Computed values

With DFT (r2SCAN), we obtain for the interface between InPt and Al2O3 (remark: a learned potential made the glass) a work function Φ of the detached electrode of 4.14 eV and a rigid work of separation of 0.902 J m-2.
With DFT (r2SCAN), we obtain for Zn2FeZr3 (P4/mmm) a density of 7.16 g cm⁻³.
Calculations on Mg3Ir2In2 (R-3m) with DFT (r2SCAN) yield a mean Bader charge on magnesium atoms of 1.57 e, a mean Bader charge on iridium atoms of -2.47 e and a mean Bader charge on indium atoms of 0.11 e.
With DFT (r2SCAN), we obtain for the Mössbauer hyperfine parameters of 193Ir in Sn4Pd3Ir (Pm) a δIS (Ir, rel. to Ir metal) of -0.77 mm/s.
Calculations on MgSc2Y3 (P4/mmm) with DFT (r2SCAN) yield a (ρλ)_max (worst transport axis) of 49.5 ×10⁻¹⁶ Ω m² and a transport spin polarization of -14 %.
Calculations on Ga4CuBa2Ge3 (P-4m2) with DFT (r2SCAN) yield an electron occupation of the 4p subshell per gallium atom of 2.2, an occupied Ga 4p band center relative to the Fermi level of -3.72 eV, an electron occupation of the 4s subshell per germanium atom of 1.4, an occupied Ge 4s band center relative to the Fermi level of -8.73 eV, an electron occupation of the 4p subshell per germanium atom of 3.0 and an occupied Ge 4p band center relative to the Fermi level of -3.48 eV.
Calculations on MnAg2BaO6 (P2_1) with DFT (r2SCAN) yield a density of 5.58 g cm⁻³, a decomposition energy ΔEd (compound minus competing phases) of 35 meV atom⁻¹, an atomization energy per atom of 4.16 eV atom⁻¹ and an electronic DOS g(EF) of 0.22 per eV per atom.
Calculations on La2Si (I4/mcm) with DFT (r2SCAN) yield a volume of 30.7 Å^3/atom.
With DFT (LDA), we obtain for AuAgPt6 (P4/mmm) (1/1 superlattice) (remark: doubtful: it includes the strain energy of another functional's geometry) an E_form of 0.07 eV atom⁻¹.
Calculations on the (100) face of LaBO3 (Pnma) (outermost layer BO3, subsurface 2 La) with DFT (r2SCAN) yield a surface energy of 0.99 J m-2.
Calculations on Cu2Ti5O11 (P-1) with DFT (r2SCAN) yield a net magnetic moment μ of 0.00 μ_B/atom.
With HSEsol, we obtain for CuSe3Br (Pmna) a volume of 24.8 Å^3/atom. Experiment gives it a volume of 24.80 Å³/atom (diffraction).